formula	space group	case	functional	remark	result	lab value
BaOHBr	Pnma, No. 62	H interstitial (H_i), optimal growth conditions for forming the defect	r2SCAN with HSE06 band edges	-	formation energy with Fermi level in mid gap 0.67 eV	-
AuAsTe2	P2	-	r2SCAN+rVV10	-	hole density of states mass 0.44 m_e; effective density of valence states at 300 K 7.2e+18 per cm³; distance to the next valence band 0.71 eV	-
CrCaF6	R-3, No. 148	-	HSE12s	doubtful: it relaxed to a cell whose proportions differ from the given one's by over 8%	calculated band gap 4.4 eV	-
Ga3IrBa	Pm-3m, No. 221	-	r2SCAN meta-GGA	-	field gradient Vzz (Ba) 0.00 ×10²¹ V/m²; field gradient Vzz (Ir) 0.00 ×10²¹ V/m²; field gradient Vzz (Ga) -20.8 ×10²¹ V/m²; field gradient's asymmetry (Ga) 0.00; quadrupole coupling size (Ga) 85.9 MHz; highest NQR line (Ga) 43.0 MHz	-
Cd2Ba5Sb5F	Cmcm, No. 63	-	r2SCAN+rVV10	-	electrons per atom (filled shells, Ba 5p) 6.0; band centre from the Fermi level (filled shells, Ba 5p) -13.66 eV; electrons per atom (filled shells, Cd 4d) 10; band centre from the Fermi level (filled shells, Cd 4d) -8.98 eV; electrons per atom (filled shells, Sb 5s) 1.8; band centre from the Fermi level (filled shells, Sb 5s) -8.69 eV	-
PaBaRbO4	I4mm, No. 107	-	r2SCAN meta-GGA	-	distance to the next valence band 0.19 eV	-
Cu2RbBr2Cl	Cmcm, No. 63	-	r2SCAN+rVV10	-	electron effective mass 0.37 m_e	-
In5Ir	I4/mcm, No. 140	-	r2SCAN meta-GGA	-	mean interband ε2 from 800 to 2500 nm 31	-
ScNiIr2B	P4/mmm	-	r2SCAN meta-GGA	-	states at Fermi level with spin-orbit coupling 0.11 per eV per atom; cohesive energy with spin-orbit coupling 6.17 eV/atom	-
pyrochlore Zr2Pr2O7	-	-	HSE06 hybrid DFT	-	electronic permittivity 4.18; refractive index 2.04; birefringence 0.000; reflectance below the gap 0.118; electronic polarisability 19.1 Å³ per formula unit	-
orthorhombic Ca2Ge (100) on a tetragonal TeO2 (101) substrate	-	-	r2SCAN+rVV10 with HSE06 band edges	-	valence offset (film less substrate) 1.63 eV; conduction offset (film less substrate) -1.80 eV	-
V3Ag2TeS6	Amm2, No. 38	-	r2SCAN meta-GGA	-	absorption of a small sphere in water (400 to 700 nm) 12 μm²/μm³; absorption of a small sphere in water (700 to 1350 nm) 2.6 μm²/μm³	-
In2HfMg	P4/mmm, No. 123	-	r2SCAN meta-GGA	-	states at the Fermi level 0.32 per eV per atom	-
Al4Au3Zr2	Cmce, No. 64	-	r2SCAN meta-GGA	-	calculated band gap with spin-orbit coupling 0.00 eV	-
ZrCu3	Fm-3m	-	r2SCAN meta-GGA	-	unscreened plasma energy of free electrons 5.04 eV; lowest plasmon 13.76 eV; plasmonic quality −ε1/ε2 at 633 nm 0.22; sunlight absorbed by an opaque piece 42 %; daylight through a 10 nm film 42 %; mean interband ε2 from 800 to 2500 nm 27	-
SnK4O4	P-1, No. 2	Ba-on-K substitution (Ba_K), most favourable growth environment for this defect, position 2i, (x, y, z) = (0.26, 0.91, 0.33)	r2SCAN with HSE06 band edges	further charges may be stable	formation energy with Fermi level at valence band top (charge +1) -2.67 eV	-
Al3Fe	P42/mnm, No. 136	C-on-Al substitution (C_Al), Wyckoff 4c, x = 0, y = 0.5, z = 0	r2SCAN with HSE06 band edges	-	transition level above valence band (+1/0) 0.65 eV; transition level below conduction band (+1/0) 0.01 eV	-
NaMn3H2P3O12	C2/c, No. 15	-	r2SCAN+U	-	bulk modulus 98 GPa	-
CsSrMnCl6	C2	-	r2SCAN+U+rVV10	-	effective density of valence states at 300 K 1e+21 per cm³; distance to the next valence band of its spin 0.50 eV; distance to the valence top of the other spin 0.54 eV	-
La2ZnSn2	C2/m	119Sn Mössbauer spectrum	r2SCAN meta-GGA	-	mean isomer shift against CaSnO3 or SnO2 1.89 mm/s	-
In3Ga3PSb5	Pmm2	-	PBEsol+SOC	-	calculated band gap 0.0 eV	-
InK2P2S7	C2/m, No. 12	-	r2SCAN+rVV10	-	distance to the next valence band 0.03 eV	-
Sc4N2S3	C2/m	at 600 K	r2SCAN meta-GGA	-	frequency below which heat is carried in 100 nm grains (50%) 106 cm-1; frequency below which heat is carried in 100 nm grains (90%) 299 cm-1	-
Bi2S3O12	C2/c, No. 15	-	HSE06 hybrid DFT	-	calculated least direct gap 5.61 eV; calculated band gap with spin-orbit coupling 4.50 eV; calculated least direct gap with spin-orbit coupling 4.58 eV	-
RhEuF6	P-1, No. 2	-	r2SCAN meta-GGA	-	effective density of valence states at 300 K 3e+20 per cm³; distance to the next valence band of its spin 0.04 eV; distance to the valence top of the other spin 0.23 eV	-
GaAl2As3	Cc	self-trapped hole	r2SCAN meta-GGA	no self-trapped carrier was found	trapping energy 0.00 eV	-
MgAl2O4 spinel	Fd-3m	-	AM05	-	volume 10 Å³/atom	volume 9.42 Å³/atom (diffraction)
Ba6SbB3S12	P21/c, No. 14	-	MS2	-	volume 26 Å³/atom	volume 25.59 Å³/atom (293 K, diffraction)
In5Te	Cm	-	r2SCAN meta-GGA	-	density 6.65 g/cm³; cohesive energy 2.47 eV/atom; states at Fermi level 0.41 per eV per atom	-
BeGeP2	I-42d	-	r2SCAN meta-GGA	-	formation energy -0.3 eV/atom	-
SnZnAsP	I212121, No. 24	hole-type charge carriers	r2SCAN + spin-orbit coupling	The undoped crystal's own electrons and holes change the coefficient by 10 μV/K or more up to 10¹⁸ per cm³ at 900 K, and the second set's often at heavier doping and lower temperature too. Those values hang on the gap, and on giving electrons and holes the same relaxation time. r2SCAN usually makes a gap too narrow. HSE06 gives these bands a gap of 1.13 eV	Seebeck coefficient at 900 K (doping 1e+18 per cm³) 476 μV/K; Seebeck coefficient at 900 K (doping 1e+19 per cm³) 451 μV/K; Seebeck coefficient at 900 K (doping 1e+20 per cm³) 265 μV/K; Seebeck coefficient at 900 K (doping 1e+21 per cm³) 111 μV/K	-
Zn6Cu2Ni	P-3m1, No. 164	-	r2SCAN meta-GGA	-	interband ε2 (3 eV) 9.6; interband ε2 (5 eV) 6.4	-